| formula | space group | system | functional | remark | result | measured |
|---|---|---|---|---|---|---|
| Ru5Si3 | P6_3/mcm | - | r2SCAN | - | a-axis lattice constant 6.846 Å; length of lattice vector c 5.186 Å | - |
| YRuO4 | P21/c | - | HSE06 | - | calculated lowest direct bandgap 1.89 eV; calculated SOC-corrected band gap 1.82 eV | - |
| Pt3Co | Pmm2 | - | r2SCAN | - | Co atomic magnetic moment μ(Co) 2.31 μB | Pt3Co (Pm-3m): ordered moment = 1.64 μB (for Co, polarized neutron diffraction) |
| AuCu2Mg8 | C2/m | - | r2SCAN | - | plasma energy ħω_p 6.40 eV; √⟨v_F²⟩ 9.64 ×10⁵ m/s; figure of merit ρ0λ 12.2 ×10⁻¹⁶ Ω m²; min. plasma freq. 5.73 eV; largest principal value of ωp 6.77 eV; resistivity × MFP along the best axis 11.2 ×10⁻¹⁶ Ω m² | - |
| 24R-SiC | R3m | C vacancy, site 3a at 0 0 0.24 | r²SCAN with HSE06 band edges | - | no. of unpaired e⁻ (charge +2) 0.00; no. of unpaired e⁻ (charge +1) 1; no. of unpaired e⁻ (charge 0) 0.00 | - |
| MgZrAu | P63/mmc | - | r2SCAN | - | Zr 4d PDOS per atom integrated over occupied states 3.5; band center ε_4d − EF of occupied Zr states -2.09 eV; Au 5d PDOS per atom integrated over occupied states 9.5; band center ε_5d − EF of occupied Au states -5.37 eV | - |
| AsTeSe2 | P1 | - | derived from diffusion Monte Carlo on cohesion (with LDA's fixed nodes) and from the RPA on formation and cohesion (on r²SCAN's orbitals) | - | RPA underestimate of E_coh 0.12 eV/atom | - |
| Pd2CaNa2O6 | C2/m | - | r²SCAN + spin-orbit coupling | - | valence-band spin-splitting energy 0.00 meV; valence-band spin-splitting coefficient α 0.00 eV Å; magnitude of the conduction-band spin splitting 0.00 meV; CB spin-splitting coefficient α 0.00 eV Å | - |
| SrCu4Si2 | Cmmm | - | r2SCAN | - | net magnetic moment μ 0.00 μB/atom | - |
| TaInS2 | P6_3/mmc | - | rev-vdW-DF2 | - | mean atomic volume 20.1 A^3/atom | - |
| Al4Gd4O11 | Pm | at a temperature of 300 K | r2SCAN | - | cutoff frequency for 50% of the phonon heat transport in 100 nm grains 74 cm^-1; cutoff frequency for 90% of the phonon heat transport in 100 nm grains 427 cm^-1 | - |
| ZnCd3Se2Te2 | R3m | - | LDA | - | bulk elastic modulus 58 GPa | - |
| Mg2Pd4CuSb | R-3m | - | r2SCAN | - | mean Bader basin volume V_Bader of Mg 5.4 Å3; mean Bader basin volume V_Bader of Pd 20.3 Å3; mean Bader basin volume V_Bader of Cu 13.2 Å3; mean Bader basin volume V_Bader of Sb 20.1 Å3 | - |
| Ga2SrB2O7 | Cmcm | - | r2SCAN | - | static k value 9.0 | - |
| HgCd4S4Se | R3m | - | r2SCAN | - | lowest zone-center optical phonon frequency (negative if imaginary) 19.32 cm^-1; average κL at 300 K 1.979 W m⁻¹ K⁻¹; lattice thermal conductivity perpendicular to the c axis at 300 K 2.539 W m⁻¹ K⁻¹; directionally averaged lattice thermal conductivity at 300 K without isotope scattering 2.027 W m⁻¹ K⁻¹ | - |
| TcCs5O4Cl2 | Amm2 | - | r²SCAN+rVV10 | - | mean atomic volume 28.8 A^3/atom | - |
| AgFe2Ti3 | P4/mmm | - | r2SCAN | - | ρλ product along the least favorable axis 73.7 ×10⁻¹⁶ Ω m² | - |
| YGaO3 | P63/mmc | electrons | r²SCAN + spin-orbit coupling | - | absolute Seebeck coefficient S(T = 300 K) at doping level N = 1e+18 cm⁻³ -366 μV K⁻¹; absolute Seebeck coefficient S(T = 300 K) at doping level N = 1e+19 cm⁻³ -178 μV K⁻¹; absolute Seebeck coefficient S(T = 300 K) at doping level N = 1e+20 cm⁻³ -54 μV K⁻¹ | - |
| ZnMgS2 | P-4m2 | (001) surface, top layer half a plane of Zn, then S, from the bulk band edges | r2SCAN | - | surface electron affinity 3.17 eV | - |
| amorphous Al0.52La0.48O0.734N0.51 | - | - | r2SCAN | a learned potential made the glass | static relative permittivity 20.082 | - |
| V2GaCrO8 | C2/m | - | PBEsol | - | Debye temperature derived from elastic moduli 547.5 K | - |
| BiPtBa | P-6m2 | - | r²SCAN+D3(BJ)-ATM+SOC | - | average DOS within approximately ±0.4 eV of the Fermi level 0.602 states/eV per atom | - |
| ScZrTi2Bi2 | I4mm | - | r2SCAN | - | Bi 6s PDOS per atom integrated over occupied states 1.6; band center ε_6s − EF of occupied Bi states -11.93 eV; Bi 6p PDOS per atom integrated over occupied states 3.8; band center ε_6p − EF of occupied Bi states -3.64 eV | - |
| Y4O | C2/c | - | r2SCAN | - | a-axis lattice constant 11.76 Å; b-axis length 5.288 Å; length of lattice vector c 10.46 Å; crystallographic density Dx 4.253 g/cm3; avg. NN distance rNN 2.194 Å; cell angle beta (conventional cell) 116.8 deg | - |
| fcc Ag (111)/monoclinic Cu2GeS3 (010) interface | - | - | r²SCAN+rVV10 with HSE06 band edges | this method failed a lab check: a barrier's change between two metals on one substrate | ΦBn 0.57 eV; ΦBp 0.66 eV | - |
| CuGe2SiAs4 | Fmm2 | - | r2SCAN | - | As 4s PDOS per atom integrated over occupied states 1.6; band center ε_4s − EF of occupied As states -12.18 eV; As 4p PDOS per atom integrated over occupied states 3.6; band center ε_4p − EF of occupied As states -4.55 eV | - |
| Pd2MgCaGe2 | P-3m1 | - | r2SCAN | - | absorption cross section per unit volume of a small sphere in water from 400 to 700 nm 33 μm²/μm³; absorption cross section per unit volume of a small sphere in water from 700 to 1350 nm 3.6 μm²/μm³ | - |
| Ta2Se3 | P2_1/m | +3% biaxial strain parallel to (001) | HSE06 | - | mean atomic volume 20.8 A^3/atom | - |
| Cd3Ag2P10 | R3m | phosphorus vacancy, 9b site (0.18, 0.82, 0.24) | r²SCAN with HSE06 band edges | - | (+/0) level relative to the valence band maximum 0.89 eV; donor ionization energy (+/0) 0.64 eV; acceptor ionization energy (0/-) 1.14 eV; (0/-) level's depth below the conduction band minimum 0.38 eV | - |
| CrSn2V3(PO4)6 | P1 | - | r²SCAN+U | - | nearest-neighbour bond length d(P–O) 1.50 Å; nearest-neighbour bond length d(V–O) 1.82 Å; nearest-neighbour bond length d(Cr–O) 1.92 Å; nearest-neighbour bond length d(Sn–O) 2.25 Å | - |
| AgRhMg4La2 | Amm2 | - | r2SCAN | - | critical temperature Tc (Coulomb pseudopotential μ* = 0.10) 0.21 K; critical temperature Tc (Coulomb pseudopotential μ* = 0.16) 0.00 K | - |
| Pt4Rh2Sb | C2/m | - | r2SCAN | - | mean atomic volume 15.5 A^3/atom | - |